Simulation summary

Q: What does PET-OMat-S (machine-learned potential) give for TaIr2In in P4/mmm?
A: The V/N is 17.0 A^3/atom.

Task: estimate the r2SCAN+SOC result for Mo₂NbZrGe₂ in P4mm.
Answer: V/N 16.9 A^3/atom

Q: What does r²SCAN give for Ga₂CuSc₈ in C2/m?
A: The V/N is 21.3 A^3/atom.

Task: estimate the rev-vdW-DF2 result for LaAsOS₂ in P4/nmm.
Answer: V/N 20.1 A^3/atom

Q: What does r2SCAN+SOC give for TiNb2Al9 in Fmmm (at 7.5 GPa)?
A: The V/N is 14.9 A^3/atom.

Q: What does HSE06+D3(BJ) give for C₁₂H₄I₄O₂S₄ in P-1?
A: The V/N is 16.6 A^3/atom.
When it is measured, the volume is 17.76 Å³/atom (300 K, diffraction).

Task: estimate the r²SCAN result for InRu2O6 in P-3m1.
Answer: V/N 12.1 A^3/atom

Q: What does rigid-ion Morse (force field) give for MnSr₂O₃ in Immm (remark: doubtful: it relaxed to a cell whose proportions differ from the given one's by over 8%)?
A: The V/N is 15.6 A^3/atom.